DFT results

Calculations on Ca$_2$Mo$_2$NO$_5$ (P4/mmm) (on the lattice of Sr2Mo2NO5) with PBEsol+DMFT yield a linear specific heat coefficient γ of 8.52 mJ/(mol K²).
Calculations on RuCo4 (I4/m) with PBEsol+DMFT yield a linear specific heat coefficient γ of 43.820 mJ/(mol K²).
Calculations on a freestanding sheet of HfTi$_2$VSe$_8$ (P2/m) (2 layers) with PBEsol+DMFT yield a linear specific heat coefficient γ of 55.09 mJ/(mol K²).
Calculations on LaNiO$_3$ (R$\bar{3}$c) (+3% biaxial strain in the (0001) plane) with PBEsol+DMFT yield a linear specific heat coefficient γ of 10.970 mJ/(mol K²). Experimentally, LaNiO3 (R-3c) has a Sommerfeld coefficient of 11.7 mJ/(mol K²) (on a single crystal).
Calculations on V$_2$Ir$_3$Zn (P4/mmm) (at 4.5 GPa) with PBEsol+DMFT yield a linear specific heat coefficient γ of 15.864 mJ/(mol K²).
With PBEsol+DMFT, we obtain for Ni4CuAgAl6 (C2/m) a linear specific heat coefficient γ of 8.50 mJ/(mol K²).
With PBEsol+DMFT, we obtain for Y$_3$NiCd$_2$ (P$\bar{3}$m1) (on the lattice of Y3PtCd2) a linear specific heat coefficient γ of 10.308 mJ/(mol K²).
With PBEsol+DMFT, we obtain for Sc3Zr3MnBiSb (P-6) a linear specific heat coefficient γ of 45.405 mJ/(mol K²).
With PBEsol+DMFT, we obtain for CoMn (P3m1) (+1.2% biaxial strain in the (10-10) plane) a linear specific heat coefficient γ of 13.890 mJ/(mol K²).
Calculations on Pd4Sn (P2/m) with PBEsol+DMFT yield a linear specific heat coefficient γ of 3.925 mJ/(mol K²).
Calculations on the (100) CaCo$_2$P$_2$ surface (P4/nmm) (3.8 Å film) with PBEsol+DMFT yield a linear specific heat coefficient γ of 20.830 mJ/(mol K²).
With PBEsol+DMFT, we obtain for Co$_3$CuAg$_4$ (P4/mmm) a linear specific heat coefficient γ of 244.48 mJ/(mol K²).